Computed values

r2SCAN+rVV10 gives K2Ti(OH)6 in R-3 a formation energy of -1.70 eV/atom.
r2SCAN+rVV10 gives Al2 Ca1 Te4 in #125 (at a temperature of 300 K) a lattice thermal conductivity (a) of 1.3 W/(m K), a lattice thermal conductivity (b) of 1.3 W/(m K) and a lattice thermal conductivity (c) of 3.0 W/(m K).
r2SCAN meta-GGA gives C1 Rh1 Ru2 Y1 in #123 a states at the Fermi level per eV per atom of its element (Y 4d) of 0.068, a states at the Fermi level per eV per atom of its element (Ru 4d) of 0.76, a states at the Fermi level per eV per atom of its element (Rh 4d) of 0.42 and a states at the Fermi level per eV per atom of its element (C 2p) of 0.035.
r2SCAN meta-GGA predicts that Ba2 Cu3 Er1 O6 in #123 has a mean phonon frequency of 263 cm-1, a Debye temperature of the mean phonon frequency of 505 K, a widest phonon gap of 0 cm-1, a zero point energy of 48.9 meV/atom and an isochoric specific heat at 298 K of 0.349 J/(g K).
r2SCAN meta-GGA predicts that Ag1 Cs2 F6 Na1 in #225 has a vibrational free energy (50 K) of 35 meV/atom, a vibrational free energy (100 K) of 31 meV/atom, a vibrational free energy (200 K) of 12 meV/atom, a vibrational free energy (298 K) of -17 meV/atom, a vibrational free energy (600 K) of -148 meV/atom and a vibrational free energy (1000 K) of -381 meV/atom.
r2SCAN meta-GGA gives a neutral vacant Zn site in rutile-type zinc(II) fluoride (under zinc-rich conditions) a unrelaxed formation energy of 9.70 eV and a change of net moment of 2 μB.
r2SCAN+rVV10 gives α-dititanium trioxide a volume of 10.2 Å³/atom. As measured, it has a volume of 10.53 Å³/atom (diffraction).
r2SCAN meta-GGA gives Ca1 Sn5 Sr2 in #63 a plasma frequency of 2.77 eV, a rms Fermi velocity of 4.92 ×10⁵ m/s, a resistivity times mean free path of 33.2 ×10⁻¹⁶ Ω m², a lowest plasma frequency of 2.16 eV, a highest plasma frequency of 3.06 eV and a resistivity times mean free path along best axis of 27.0 ×10⁻¹⁶ Ω m².
r2SCAN meta-GGA predicts that F5 Na4 O2 in #12 has an other spins edge below the valence band top of 0.54 eV and an other spins edge above the conduction band bottom of 0.62 eV.
r2SCAN+rVV10 gives a-Al0.93Si0.07O1.535 (remark: a learned potential made the glass) a harmonic heat capacity (500 K) of 1.01 J/(g K) and a harmonic heat capacity (600 K) of 1.07 J/(g K).
r2SCAN meta-GGA gives As2 Mg1 O4 in #135 a bulk modulus of 63 GPa.
r2SCAN meta-GGA predicts that Hf1 In1 Pd1 Zn1 in #216 has a mean Bader charge (Hf) of 1.51 e, a mean Bader charge (Pd) of -1.25 e, a mean Bader charge (Zn) of -0.40 e and a mean Bader charge (In) of 0.14 e.
r2SCAN meta-GGA predicts that Ca6 Hf1 O8 in #225 has a rms displacement along one axis at 0 K (Ca) of 0.046 Å, a rms displacement along one axis at 0 K (Hf) of 0.027 Å and a rms displacement along one axis at 0 K (O) of 0.055 Å.
r2SCAN meta-GGA gives Co3 In1 Sn2 in #187 a density of 8.51 g/cm³, an energy above competing phases of 59 meV/atom, a cohesive energy of 3.79 eV/atom and a states at Fermi level of 0.36 per eV per atom.
r2SCAN meta-GGA predicts that Ni15ZnAl4 in P4/mmm has a volume of 11.0 Å³/atom.
r2SCAN+D3(BJ) predicts that C34H44 in P-1 (at 0.5 GPa) (remark: doubtful: the cell isn't fully relaxed) has a hole mass (harmonic mean over directions) of 6.509 m_e.